formula, symmetry, case, method, result, experiment
CSiGe2, P-4m2, -, DFT-PBEsol, lowest Γ-point phonon frequency excluding acoustic modes (imaginary reported as negative) 120.8 1/cm; direction-averaged CLTE at 300 K 4.560 ppm/°C; Grüneisen γ(300 K) 0.741; C_p at 300 K 80.36 J/(mol K); entropy at 298.15 K 86.44 J/(mol K), -
Ba1 Bi1 La1 S3 Se1, #62, -, "a learned potential, harmonic, at constant volume, on a structure that the potential relaxed and DFT didn't", harmonic phonon heat capacity at 298 K calculated with a machine-learned potential 165.9 J/(mol K), -
hcp rhenium (Re), #194, -, PET-OMAD-S (machine-learned potential), entropy at 298.15 K 37.79 J/(mol K), standard entropy 8.73 cal/(mol K) (298.15 K)
Na1 O3 Rb1 Si1, #4, -, "a learned potential, harmonic, at constant volume, on a structure that the potential relaxed and DFT didn't", harmonic phonon heat capacity at 298 K calculated with a machine-learned potential 111.6 J/(mol K), -
BaHg, R-3m, -, DFT-PBEsol, direction-averaged CLTE at 300 K 21.54 ppm/°C; Grüneisen γ(300 K) 1.527; C_p at 300 K 52.06 J/(mol K); entropy at 298.15 K 119.68 J/(mol K), -
lithium metatitanate (Li2TiO3), #15, -, "r2SCAN+U, harmonic, at constant volume", "C_V at 298 K (harmonic, r²SCAN+U) 109.8 J/(mol K)", Li2TiO3 (A): heat capacity 109.65 J/(mol K) (298 K)
LaAs2, P-1, -, "r2SCAN, harmonic, at constant volume", isochoric heat capacity at 298 K from r2SCAN harmonic lattice dynamics 72.0 J/(mol K), -
Al1 Cr1 F4 Li6 O4, #13, -, "harmonic phonons (r2SCAN+U, with PBEsol+U's Born charges)", "vibrational contribution to the entropy at T = 298 K from r2SCAN with a Hubbard U correction 242 J/(mol K); r2SCAN+U frequency of the lowest cell-doubling zone-boundary phonon (imaginary modes listed as negative) 60 1/cm; upper limit over lower limit of the lowest-frequency gap in the r2SCAN+U phonon spectrum (set to 1 without a gap) 1; max. phonon frequency at q = 0 (r2SCAN+U, without NAC) 732 1/cm; imaginary soft-mode frequency from r2SCAN with a Hubbard U correction (most negative value, 0 if none) 0 1/cm; r2SCAN+U frequency of the lowest zone-center optical mode (imaginary reported as negative) 116 1/cm", -
L21 Ru₂NbAl, -, -, "PBEsol, quasi-harmonic to first order, at constant pressure", heat capacity at constant pressure at 300 K by PBEsol 91.6 J/(mol K), -
fcc rhodium metal (Rh), -, -, DFT-PBEsol, direction-averaged CLTE at 300 K 7.719 ppm/°C; Grüneisen γ(300 K) 2.294; C_p at 300 K 24.70 J/(mol K); entropy at 298.15 K 30.72 J/(mol K), "linear thermal expansion coefficient 8.3 10⁻⁶/K (fcc, 293 to 373 K), Grüneisen parameter 2.23, heat capacity 25 J/(mol K) (298.15 K, evaluated compilation), standard entropy 31.8 J/(mol K) (fcc, 298 K)"
La1 Na1 S4, #125, element: Na, "PBEsol, harmonic", "edge ratio ν_high/ν_low of the lowest-frequency vibrational band gap calculated with PBEsol (1 if no gap opens) 1.84; PBEsol zero-point energy 34.6 meV atom⁻¹; S_vib (298 K, PBEsol) 196.8 J/(mol K); average Na vibrational frequency (PBEsol) 124 1/cm; mean force constant of Na (PBEsol) 23 N/m; one-dimensional root mean square displacement of sodium atoms at 0 K (PBEsol) 0.0805 Å", -
zirconium monogermanide (ZrGe), #225, element: Ge, "PBEsol, harmonic", "edge ratio ν_high/ν_low of the lowest-frequency vibrational band gap calculated with PBEsol (1 if no gap opens) 1; PBEsol zero-point energy 33.7 meV atom⁻¹; S_vib (298 K, PBEsol) 61.6 J/(mol K); average Ge vibrational frequency (PBEsol) 191 1/cm; mean force constant of Ge (PBEsol) 170 N/m; one-dimensional root mean square displacement of germanium atoms at 0 K (PBEsol) 0.0375 Å", -
β-cesium chloride (CsCl), -, -, DFT-PBEsol, direction-averaged CLTE at 300 K 36.62 ppm/°C; Grüneisen γ(300 K) 1.632; C_p at 300 K 51.86 J/(mol K); entropy at 298.15 K 104.82 J/(mol K), "CsCl (CsCl structure, Pm-3m): Grüneisen parameter 2.06 (high-temperature limit); CsCl (CsCl type, Pm-3m): linear thermal expansion coefficient 53 10⁻⁶/K (313 K); CsCl (Pm-3m): standard entropy 101 J/(mol K) (298 K); CsCl (sII): heat capacity 52.5 J/(mol K) (298.15 K)"
Au1 Li3 Na2 S3, #12, element: Au, "r2SCAN, harmonic", band-edge frequency ratio f_upper/f_lower of the first phononic bandgap calculated with r2SCAN (1 if no gap exists) 1; zero-point energy (r2SCAN) 41.0 meV atom⁻¹; r2SCAN vibrational entropy at 298 K 254.7 J/(mol K); centroid of the Au-projected phonon DOS calculated with r2SCAN 76 1/cm; Au-sublattice mean force constant at the r2SCAN level 118 N/m; one-dimensional root-mean-square displacement of gold at 0 K from r2SCAN 0.0388 Å, -
Ag2 Al1 Li1, #225, -, PET-OMAD-S (machine-learned potential), lowest Γ-point phonon frequency excluding acoustic modes (imaginary reported as negative) 103.5 1/cm; direction-averaged CLTE at 300 K 20.82 ppm/°C; Grüneisen γ(300 K) 1.995; C_p at 300 K 94.40 J/(mol K); entropy at 298.15 K 133.32 J/(mol K), -
layered LCO (LiCoO2), -, -, PET-OMAD-S (machine-learned potential), lowest Γ-point phonon frequency excluding acoustic modes (imaginary reported as negative) 245.7 1/cm; direction-averaged CLTE at 300 K 12.67 ppm/°C; in-plane (⊥ c) coefficient of linear thermal expansion at 300 K 9.526 ppm/°C; α_c at 300 K 18.95 ppm/°C; Grüneisen γ(300 K) 1.501; C_p at 300 K 73.48 J/(mol K), "linear thermal expansion coefficient 13 10⁻⁶/K (polycrystal, 95% dense, 323 to 673 K, dilatometry), heat capacity 71.56 J/(mol K) (298.15 K, adiabatic calorimetry)"
lithium thiogallate (LiGaS2), #122, -, PET-OMAD-S (machine-learned potential), lowest Γ-point phonon frequency excluding acoustic modes (imaginary reported as negative) 112.6 1/cm; direction-averaged CLTE at 300 K 9.171 ppm/°C; Grüneisen γ(300 K) 0.680; C_p at 300 K 87.12 J/(mol K); entropy at 298.15 K 103.36 J/(mol K), "LiGaS2 (Pna21): linear thermal expansion coefficient 18.9 10⁻⁶/K (along b, 303 to 723 K, high-temperature powder X-ray diffraction), heat capacity 90.08 J/(mol K) (300 K, DSC)"
RbTlP2Se6, Imm2, element: Tl, "a learned potential, harmonic, on a structure that the potential relaxed and DFT didn't", "upper edge divided by lower edge of the lowest-frequency gap in the phonon spectrum computed with a machine-learning force field (1 without a gap) 1.2; E_ZP (ML potential) 30.2 meV atom⁻¹; S_vib (298 K, MLIP) 427 J/(mol K); centroid of the Tl partial VDOS from a machine-learned force field (MLFF) 36 1/cm", -
Eu1 O5 Ti1 Y1, #11, temperature: 300, "PET-OMat, anharmonic (SCPH), at 300 K, on a structure that the potential relaxed and DFT didn't", "volume at 300 K from SCPH with a machine-learned potential 14.18 Å^3/atom; lattice vibrational entropy at T = 300 K (SCPH, ML force field) 168.8 J/(mol K)", -
Hf3 Li2 O7, #173, -, "r2SCAN, harmonic", band-edge frequency ratio f_upper/f_lower of the first phononic bandgap calculated with r2SCAN (1 if no gap exists) 1.07; zero-point energy (r2SCAN) 69.1 meV atom⁻¹; r2SCAN vibrational entropy at 298 K 217 J/(mol K), -
As2 Ba1 Mo2, #71, -, "PBEsol, harmonic", "edge ratio ν_high/ν_low of the lowest-frequency vibrational band gap calculated with PBEsol (1 if no gap opens) 1; PBEsol zero-point energy 30.7 meV atom⁻¹; S_vib (298 K, PBEsol) 172.5 J/(mol K); vibrational heat capacity at 298 K from PBEsol harmonic phonon calculations 117.0 J/(mol K)", -
K4 Mg4 P3 Sb1, #107, -, DFT-PBEsol, direction-averaged optical dielectric constant 6.536; direction-averaged CLTE at 300 K 21.06 ppm/°C; Grüneisen γ(300 K) 1.197; C_p at 300 K 286.1 J/(mol K); entropy at 298.15 K 400.1 J/(mol K); static refractive index n(0) averaged over directions 2.557, -
Pb1 Sn3 Te4, #221, -, DFT-PBEsol, C_p at 300 K 204.72 J/(mol K); entropy at 298.15 K 412.16 J/(mol K), -
As1 Ga3 Sb2, #119, -, PET-OMAD-S (machine-learned potential), lowest Γ-point phonon frequency excluding acoustic modes (imaginary reported as negative) 53.10 1/cm; direction-averaged CLTE at 300 K 6.163 ppm/°C; Grüneisen γ(300 K) 0.660; C_p at 300 K 142.62 J/(mol K); entropy at 298.15 K 223.56 J/(mol K), -